DFT results

HSE06+D3(BJ) run on Mo3TaS7Se [P3m1], As dopant on a Se site, 1 in 4 finished: DOS within ~0.4 eV of EF = 0.246 states/eV per atom
r²SCAN+SOC run on In2RuY6 [P31m], Sn dopant on an In site, 1 in 6 finished: DOS within ~0.4 eV of EF = 0.985 states/eV per atom
HSE06+D3(BJ) run on ordered HfSe1.8Te0.2 [P3m1], -1% biaxial strain in the (0001) plane finished: DOS within ~0.4 eV of EF = 0.119 states/eV per atom
DFT-HSE06 run on In5RhSc [P4/mmm], neutral In antisite on the Sc site, 28-atom cell finished: DOS within ~0.4 eV of EF = 0.316 states/eV per atom
PBEsol+SOC run on fct CoPt (remark: not the ground state) finished: DOS within ~0.4 eV of EF = 1.584 states/eV per atom, maximum local spin moment = 1.464 Bohr magnetons, highest atom-resolved orbital moment mL in absolute value = 0.053 Bohr magnetons [expt.: ordered moment = 1.7 μB (for Co, on a powder)]
DFT-PBEsol run on HfIr6Si4 [P-6m2], neutral Ir vacancy (11-fold site), 33-atom cell finished: DOS within ~0.4 eV of EF = 0.339 states/eV per atom
DFT-HSE06 run on ZnPd4Ti4 [I4/mmm], neutral Ti-site vacancy, 27-atom cell finished: DOS within ~0.4 eV of EF = 0.612 states/eV per atom
DFT-r2SCAN run on SrBi4O6Br2 [I4/mmm] finished: DOS within ~0.4 eV of EF = 0.137 states/eV per atom
DFT-r2SCAN run on Zn2Sc3Y3N2 [R-3m] finished: DOS within ~0.4 eV of EF = 0.665 states/eV per atom
SCAN+rVV10 run on InAg2CuBa [I4mm] finished: DOS within ~0.4 eV of EF = 0.471 states/eV per atom
r²SCAN+D3(BJ) run on ordered PtSe1.5S0.1Te0.4 [P1] finished: DOS within ~0.4 eV of EF = 0.250 states/eV per atom
N12 run on Ru12FeMn3 [Im-3m] finished: DOS within ~0.4 eV of EF = 1.133 states/eV per atom, spin polarization ratio near the Fermi energy = 0.67 %, maximum local spin moment = 1.793 Bohr magnetons
mBEEF run on Ti2TaNbC3 [R3m], neutral Ti-on-Ta antisite, 28-atom cell finished: DOS within ~0.4 eV of EF = 0.532 states/eV per atom
DFT-PBEsol run on SnZr5Sb2 [C2/c] finished: DOS within ~0.4 eV of EF = 0.781 states/eV per atom
DFT-r2SCAN run on HfTi2C [Cmmm], neutral Ti vacancy, 36-atom cell finished: DOS within ~0.4 eV of EF = 0.814 states/eV per atom
DFT-r2SCAN run on Sc2AsTe [C2/m] finished: DOS within ~0.4 eV of EF = 0.464 states/eV per atom